Calculated properties

We ran r2SCAN on TiO2 (Cm) and found that its cell volume per atom is 11.3 Å^3/atom. In the lab, TiO2 (P42/mnm) shows a volume of 10.41 Å³/atom (diffraction).